{"compound": "hexagonal Tl₃Y₅", "space_group": "P6₃/mcm", "method": "r2SCAN", "net spin moment [μB per atom]": 0.00}
{"compound": "orthorhombic Cr₂CdSe₃S", "space_group": "Imm2", "method": "r2SCAN", "maximum on-site magnetic moment [Bohr magnetons]": 2.88, "magnetization [T]": 0.46}
{"compound": "trigonal Cd₃Pd₂", "space_group": "P3̄m1", "method": "PBEsol", "bulk modulus [GPa]": 102}
{"compound": "rock-salt potassium fluoride", "system": "+1% (001) biaxial strain", "method": "PET-OMat-S (machine-learned potential)", "atomic volume [Å^3/atom]": 20.2, "measured": "unstrained KF (Fm-3m): volume 19.11 Å³/atom (diffraction)"}
{"compound": "KH2AsO4", "space_group": "Fdd2", "method": "r2SCAN+rVV10", "atomic volume [Å^3/atom]": 12.7}
{"compound": "MgMn3As2", "space_group": "P-62m", "method": "r2SCAN", "remark": "the magnetic order is undecided", "net spin moment [μB per atom]": 0.49}
{"compound": "WC-type vanadium nitride", "method": "PBEsol", "remark": "doubtful", "DOS near EF (about ±0.2 eV) [states/eV per atom]": 0.150}
{"compound": "CsAu(CN)2", "space_group": "R-3m", "method": "r2SCAN+rVV10", "formation energy per atom [eV per atom]": -0.10}
{"compound": "PdCl2", "space_group": "Cmcm", "method": "r2SCAN+rVV10", "formation energy per atom [eV per atom]": -0.67, "measured": "PdCl2 (phase not stated): formation enthalpy -45.4 kcal/mol, or -0.656 eV/atom (298 K)"}
{"compound": "hexagonal Zr₅Sb₃As", "space_group": "P6₃/mcm", "method": "r2SCAN", "ρ_calc [g/cm3]": 7.76, "energy relative to competing phases [meV/atom]": 23, "cohesive energy [eV per atom]": 5.27, "DOS at EF [per eV per atom]": 0.64}
{"compound": "tetragonal Pb₄TlTh", "space_group": "P4/mmm", "method": "r2SCAN+rVV10", "ρ_calc [g/cm3]": 11.83, "energy relative to competing phases [meV/atom]": 18, "cohesive energy [eV per atom]": 3.73, "DOS at EF [per eV per atom]": 0.59}
{"compound": "cubic Sr₃PBi", "space_group": "Pm3̄m", "method": "r2SCAN+SOC", "bulk modulus [GPa]": 32}
{"compound": "orthorhombic GeAsSe", "space_group": "P222₁", "method": "r2SCAN+D4", "ρ_calc [g/cm3]": 4.76, "energy relative to competing phases [meV/atom]": 6, "measured": "GeAsSe (Pnna): density 5.03 g/cm³ (X-ray density, X-ray diffraction)"}
{"compound": "rhombohedral ZnMgO₂", "space_group": "R3̄m", "method": "PBEsol", "modulus of rigidity (Hill average) [GPa]": 84.58, "isotropic Young's modulus in the Voigt–Reuss–Hill (VRH) scheme [GPa]": 218.1, "second-order elastic constant C11 [GPa]": 309.7, "second-order elastic constant C12 [GPa]": 110.6, "second-order elastic constant C13 [GPa]": 98.82}
{"compound": "KB3F9(BF4)", "space_group": "R3", "method": "HSE06", "computed lowest direct bandgap [eV]": 9.53}
{"compound": "cubic Au (gold)", "space_group": "Fm3̄m", "method": "MACE-MPA-0 (machine-learned potential)", "atomic volume [Å^3/atom]": 18.1, "measured": "volume 16.96 Å³/atom (diffraction)"}
{"compound": "GdRhIrSi2", "space_group": "P4/nmm", "method": "r2SCAN", "atomic volume [Å^3/atom]": 16.5}
{"compound": "rhombohedral BaC₂O₂N₂ (barium cyanate)", "space_group": "R3̄c", "method": "r2SCAN+rVV10", "atomic volume [Å^3/atom]": 13.7}
{"compound": "trigonal Al₂PbC₂", "space_group": "P3̄m1", "method": "LAK", "formation energy per atom [eV per atom]": 0.33}
{"compound": "rhombohedral GaPt₃Ca₂", "space_group": "R3̄m", "method": "r2SCAN", "ρ_calc [g/cm3]": 11.00, "energy relative to competing phases [meV/atom]": -19, "cohesive energy [eV per atom]": 5.06, "DOS at EF [per eV per atom]": 0.38}
{"compound": "WReB", "space_group": "Fddd", "method": "r2SCAN", "atomic volume [Å^3/atom]": 11.8}
{"compound": "L12 AlZr₃", "system": "pressure: 6 GPa", "method": "PBEsol", "cell parameter a [angstrom]": 4.256, "ρ_calc [g/cm3]": 6.476, "mean nearest-neighbour (NN) spacing [angstrom]": 3.010, "shortest Zr–neighbor distance in the first coordination shell [angstrom]": 3.010, "longest Zr bond length in the first coordination shell [angstrom]": 3.010, "relative volume variation [%]": -4.978, "measured": "AlZr3 (L1_2, Pm-3m) at ambient pressure: a = 4.37 Å; AlZr3 (Pm-3m) at ambient pressure: density 5.971 g/cm³ (X-ray density)"}
{"compound": "rhombohedral CrCsSe₂", "space_group": "R3̄m", "method": "PBE", "maximum on-site magnetic moment [Bohr magnetons]": 2.95, "magnetization [T]": 0.00, "E(lowest non-FM order) − E(FM) [meV per magnetic atom]": 0.0}
{"compound": "cubic Pb₃CaF₈", "space_group": "Pm3̄m", "method": "a fit to the RPA's screening (on r2SCAN's bands)", "range-separation parameter μ [Å⁻¹]": 1.31}
{"compound": "hexagonal Pb₁₀Si₆O₂₁Cl₂", "space_group": "P6₃/m", "method": "HSE06", "computed band gap [eV]": 3.78}
{"compound": "tetragonal TiSb₂ (titanium diantimonide)", "space_group": "I4/mcm", "method": "vdW-DF2", "remark": "doubtful", "DOS near EF (about ±0.2 eV) [states/eV per atom]": 0.355}
{"compound": "PbHfS3", "space_group": "Pnma", "method": "a learned potential, on slabs that it relaxed and DFT didn't", "average surface energy of the equilibrium crystal shape from slabs relaxed with a machine-learned potential rather than DFT [J/m^2]": 0.40, "percentage area of the dominant form in the equilibrium habit, from slabs optimised with a machine-learned interatomic potential and not DFT [%]": 39, "equilibrium morphology flatness from MLFF-optimised slabs without DFT re-optimisation": 1.34, "elongation of the Wulff polyhedron based on surface slabs relaxed by a machine-learned force field instead of DFT": 1.71, "equilibrium morphology sphericity (slabs optimised by ML potential, not by DFT)": 0.83}
{"compound": "Li7B2", "space_group": "P-3m1", "method": "r2SCAN", "formation energy per atom [eV per atom]": -0.08}
{"compound": "trigonal AlGaN₂", "space_group": "P3m1", "system": "+1% (112̄0) biaxial strain", "method": "HSE06@PBE", "computed direct gap Eg,dir [eV]": 3.991}
{"compound": "orthorhombic Bi₂KO₂Cl₃", "space_group": "Cmcm", "method": "r2SCAN", "net spin moment [μB per atom]": 0.00}
{"compound": "orthorhombic Ac₂CaTe₇", "space_group": "Pmmn", "method": "r2SCAN+rVV10", "minimum plasma frequency over polarization directions [eV]": 0.13, "solar absorptance αs (flat surface) [%]": 46, "plasmonic quality factor −ε1/ε2 at 555 nm": 0.59, "reflectance at 555 nm [%]": 62, "polarised reflectance contrast ΔR at 555 nm [points]": 57}
{"compound": "cubic InBiCs₂I₆", "space_group": "Fm3̄m", "method": "HSE06", "computed lowest direct bandgap [eV]": 0.70}